r2SCAN+rVV10 predicts that PtLaAsO in P4/nmm has a V/N of 18.5 Å^3/atom.

HSE06+D3 predicts that stibioclaudetite (SbAsO3) has a V/N of 15.5 Å^3/atom. In the lab, SbAsO3 (P21/c) shows a volume of 16.33 Å³/atom (diffraction).

r²SCAN gives NiSi3 in P21/m a V/N of 14.0 Å^3/atom.

r²SCAN predicts that PtHfGe in P63mc has a V/N of 17.7 Å^3/atom.